compound, symmetry, system, measured, method, remark, result
MgCd3O4, Pmn2_1, -, -, HSE06, -, ΔH_f -1.44 eV per atom
TiMoCu2, Pmmm, -, -, PET-OMat-S (machine-learned potential), -, average volume per atom 13.9 Å³ per atom
TmAg2AsS4, P2, "gap: HSE06, wavelength: 589, thickness: 500", -, "an independent-particle absorption spectrum (PBE, shifted to HSE06's gap)", 4f levels left out, calculated offset of the absorption edge above E_g 0.96 eV; polarization-dependent absorption edge shift 0.04 eV; absorption coefficient at 589 nm 0.00 per μm; photovoltaic efficiency limit for an absorber thickness of 500 nm 8.6 %; refractive index n (λ = 589 nm) 3.71; double refraction for 589 nm light 0.998
HfGeN2, P-6m2, -, -, PBE, doubtful, electronic density of states near the Fermi level (within about 0.2 eV) 0.213 states/eV per atom; average v_F 2.211 10⁵ m/s
CaSnSe2, R-3m, -, -, r²SCAN, -, high-frequency dielectric constant ε_∞ (r2SCAN) 8.71
TlNiCo3O8, C2/m, -, -, r2SCAN+U, -, largest atomic magnetic moment 1.08 μ_B; magnetization 0.00 T
"AlSb–GaSb alloy (4% GaSb) doped with Zn to 10^18.35 cm⁻³, grown at 450 °C, anion share 0.5 and a hydrogen partial pressure of 10^−3 bar, with a post-growth anneal at 350 °C", -, -, -, VASP (PBEsol), an upper limit, log10(compensating charge concentration [cm^-3]) 12
VOF, Pmn2_1, transition: Curie, "VOF (rutile, P42/mnm): Curie-Weiss temperature -10 K", PBE+U fit to orders, -, paramagnetic Curie temperature θ_p by total-energy mapping of magnetic orders 392 K; magnon bandwidth W from a fit to the energies of magnetic configurations 177 meV; D_sw (energy-mapping method) 115 meV Å²
KCuCdS2, I-4m2, -, -, "r2SCAN, of the electrons alone, at long wavelengths", -, refractive index n 2.248; refractive index anisotropy (Δn) 0.229
rutile RuO2, -, -, -, r²SCAN, -, largest atomic magnetic moment 0.75 μ_B; magnetization 0.00 T; FM stabilisation energy against the most favourable competing order -31 meV per magnetic atom
InPd, P-6m2, on the lattice of LiPd, -, r²SCAN, -, resistivity–mean free path product in the basal plane 13.15 10⁻¹⁶ Ω m²; ρλ along the c-axis 7.282 10⁻¹⁶ Ω m²
Re2O3NF2, Pmmm, -, -, r2SCAN+rVV10, -, width of the transparency window above the lowest plasmon 0.04 eV; width of the spectral range with hyperbolic behavior 1.50 eV; chroma C* 20; lightness index L* 68; red–green coordinate a* 10; color coordinate b* 17
rutile SnO2, P42/mnm, started as Pnnm, "shear modulus 101.7 GPa, Young's modulus 230 GPa (typical, dense ceramic), C11 262 GPa (single crystal, ultrasonic pulse superposition), C12 177.2 GPa (single crystal), C13 156 GPa (single crystal, ultrasonic pulse superposition), C33 449 GPa (single crystal, ultrasonic pulse superposition)", PET-OMAD-S (machine-learned potential), -, isotropic shear modulus μ (Hill approximation) 46.93 GPa; E_VRH 129.7 GPa; C11 186.7 GPa; C12 185.9 GPa; C13 136.5 GPa; C33 387.4 GPa
Li4Al3GaC4, P-43m, -, -, PET-OMAD-S (machine-learned potential), -, transverse sound velocity v_t of the polycrystalline aggregate 6.253 km s⁻¹; Debye temperature (elastic) 953.0 K
hcp Ti, -, at 5 GPa, Ti (P63/mmc) at ambient pressure: volume 17.64 Å³/atom (diffraction), GFN1-xTB (tight binding), -, average volume per atom 17.7 Å³ per atom
double perovskite Sr2CrReO6, I4/m, -, -, r²SCAN, -, mass per unit volume 7.11 g/cm^3; energy relative to the most stable decomposition products -28 meV atom⁻¹; cohesion energy 5.77 eV per atom; density of states at the Fermi level 0.26 per eV per atom
Cs2Pd3H2, R-3m, -, -, r²SCAN, -, mass per unit volume 5.90 g/cm^3; energy relative to the most stable decomposition products 19 meV atom⁻¹; cohesion energy 2.85 eV per atom; density of states at the Fermi level 0.02 per eV per atom
hexagonal close-packed Lu, -, at 0.5 GPa, "Lu (P63/mmc) at ambient pressure: band gap 0 eV (a metal, no gap)", LDA, -, calculated band-gap energy 0.00 eV
RbK2Fe2S4, Cmcm, -, -, r²SCAN, -, magnetic moment per atom 0.00 Bohr magnetons per atom
NiMnF6, R-3, -, -, HSE06, -, average volume per atom 12.2 Å³ per atom
Li5Ir2, P4/mbm, -, -, r2SCAN+rVV10, -, ΔH_f -0.13 eV per atom
Pd6Si2P, P-62m, -, -, r²SCAN, -, ΔH_f -0.61 eV per atom
V3Mo3P2, I222, -, -, r²SCAN, -, ΔH_f -0.54 eV per atom
SrSn2, Imma, -, -, PBEsol with the coupling to phonons, -, electronic heat capacity coefficient γ_el 6.25 mJ/(mol K²)
LiAsO3, R3c, -, LiAsO3 (R-3): volume 9.48 Å³/atom (diffraction), HSE06, -, average volume per atom 8.4 Å³ per atom
Cs2MgI4, Ama2, -, -, r2SCAN+rVV10, -, mass per unit volume 3.89 g/cm^3; energy relative to the most stable decomposition products 33 meV atom⁻¹; cohesion energy 2.85 eV per atom
2H-CdI2, -, "ultrathin sheet, 2 layers", -, PBE+D3(BJ), -, energy of cleavage 0.23 J/m²
L12 TiCo3, Pm-3m, no spin, -, r²SCAN, -, mass per unit volume 8.41 g/cm^3; cohesion energy 4.77 eV per atom; density of states at the Fermi level 0.981 per eV per atom
KCuTiSe3, Cmcm, -, -, PBE, -, magnetic moment per atom 0.00 Bohr magnetons per atom
SmTe2, I4/mmm, -, -, PBE, -, mass per unit volume 7.36 g/cm^3; energy relative to the most stable decomposition products 46 meV atom⁻¹; density of states at the Fermi level 0.20 per eV per atom
Na2ICl3, C2/m, -, -, r²SCAN, -, mass per unit volume 2.85 g/cm^3; energy relative to the most stable decomposition products 23 meV atom⁻¹; cohesion energy 2.66 eV per atom
TiTa2VC4, P4/mmm, -, -, MACE-MPA-0 (machine-learned potential), -, isotropic shear modulus μ (Hill approximation) 214.9 GPa; E_VRH 529.5 GPa; C11 697.9 GPa; C12 149.7 GPa; C13 137.2 GPa; C33 721.5 GPa